cubic intermetallic Li2PdGa [F-43m] | r2SCAN meta-GGA | net magnetic moment μ 0.00 μ_B/atom
orthorhombic Eu1 Na1 O5 S1 [Cmme] | r2SCAN meta-GGA (remark: the magnetic order is undecided) | net magnetic moment μ 0.75 μ_B/atom
hexagonal barium iron oxide BaFeO3 [P63mc] | r2SCAN meta-GGA | net magnetic moment μ 0.00 μ_B/atom [observed: BaFeO3 (cubic perovskite, Pm-3m): saturation moment per atom = 0.7 μB (powder, in a saturating field, magnetisation)]
LaIrIn2 [Cmcm] | DFT (PBE) | net magnetic moment μ 0.00 μ_B/atom
Na2Mn3RuO8 [P63mc] | PBE+U | net magnetic moment μ 1.07 μ_B/atom
monoclinic cesium sodium vanadium oxide Cs2NaVO4 [P21/m] | r2SCAN meta-GGA | net magnetic moment μ 0.00 μ_B/atom
orthorhombic barium strontium cerium oxide BaSrCe2O6 [Pmn21] | r2SCAN meta-GGA | net magnetic moment μ 0.00 μ_B/atom
ZnO [P4/nmm] | r2SCAN+rVV10 | net magnetic moment μ 0.00 μ_B/atom [observed: ZnO (P63mc): saturation moment per atom = 0.0045 μB (298 K, defect-induced, 480 nm sputtered oxygen-tuned film; thicker films diamagnetic, SQUID magnetometry)]
orthorhombic intermetallic NaInSn2 [C2221] | r2SCAN meta-GGA | net magnetic moment μ 0.00 μ_B/atom
Na2B2Te3O13 [P1] | r2SCAN meta-GGA | net magnetic moment μ 0.00 μ_B/atom
cubic intermetallic TiFe [Pm-3m], on the lattice of TiRe | DFT-LDA | net magnetic moment μ 0.00 μ_B/atom
ZnBe2N2 [I-4m2] | r2SCAN meta-GGA | net magnetic moment μ 0.00 μ_B/atom